First-principles data

* Bi$_2$PoTe$_2$ (R$\bar{3}$m): hybrid DFT (HSE06) calculated minimum direct band gap 0.51 eV
* MgRb$_2$Ge$_4$ (F$\bar{4}$3m): hybrid DFT (HSE06) calculated minimum direct band gap 1.61 eV
* AsTeCl (C2/m): hybrid DFT (HSE06) calculated minimum direct band gap 1.58 eV
* α-ZrI$_2$: hybrid DFT (HSE06) calculated minimum direct band gap 0.74 eV [experiment: band gap 0.1 eV (α (β-MoTe2 type), approximate, electrical)]
* Ba$_2$RaBr$_6$ (I4/mmm): hybrid DFT (HSE06) calculated minimum direct band gap 5.87 eV
* CaNaSb (P$\bar{6}$2m): DFT (r2SCAN) calculated minimum direct band gap 1.33 eV
* Eu3SnI8 (Pm): r2SCAN+rVV10 calculated minimum direct band gap 0.31 eV
* elpasolite Cs2NaLaCl6 (Fm-3m): hybrid DFT (HSE06) calculated minimum direct band gap 6.56 eV, density 3.11 g/cm3, formation energy with respect to competing phases 9 meV/atom [experiment: Cs2NaLaCl6 (elpasolite, Fm-3m): density 3.26 g/cm³ (single crystal, Ce-doped)]
* TaCuS$_2$ (P6$_3$/mmc): hybrid DFT (HSE06) calculated minimum direct band gap 1.49 eV
* LuHf$_2$O$_8$As (I$\bar{4}$2m): DFT (r2SCAN) calculated minimum direct band gap 4.87 eV
* TaIrO$_4$ (Imma): hybrid DFT (HSE06) calculated minimum direct band gap 1.81 eV
* Cd$_3$O$_2$S (Cmcm): hybrid DFT (HSE06) calculated minimum direct band gap 1.65 eV, density 6.15 g/cm3
* Li$_4$Br$_3$Cl (Pm): r2SCANh calculated minimum direct band gap 6.38 eV, density 2.65 g/cm3, formation energy with respect to competing phases 4 meV/atom
* As$_2$S (P2$_1$/m): hybrid DFT (HSE06) calculated minimum direct band gap 0.40 eV
* Hf$_2$GeO$_6$ (C2/c): hybrid DFT (HSE06) calculated minimum direct band gap 4.98 eV
* LiTbCr2O8 (P-4n2): hybrid DFT (HSE06) (remark: 4f levels left out) calculated minimum direct band gap 3.96 eV
* CrSbO3 (R-3): r2SCAN+U calculated minimum direct band gap 2.91 eV
* LaHfN3 (Pmmn): hybrid DFT (HSE06) calculated minimum direct band gap 1.94 eV
* AlLiSi$_2$N$_4$ (Pc): hybrid DFT (HSE06) calculated minimum direct band gap 6.30 eV
* K4PtSe5 (Pmm2): hybrid DFT (HSE06) calculated minimum direct band gap 2.15 eV
* CsSb (P4$_1$): HSEsol calculated minimum direct band gap 1.27 eV, density 4.12 g/cm3 [experiment: CsSb (P212121): band gap 0.8 eV, density 4.58 g/cm³ (X-ray)]
* AgYTe$_2$ (R$\bar{3}$m): hybrid DFT (HSE06) calculated minimum direct band gap 2.47 eV
* ThNCl (R$\bar{3}$m): hybrid DFT (HSE06) calculated minimum direct band gap 3.02 eV, density 6.50 g/cm3, formation energy with respect to competing phases 18 meV/atom
* Tl2TeI6 (P21/c): hybrid DFT (HSE06) calculated minimum direct band gap 2.16 eV [experiment: optical gap 1.47 eV (optical)]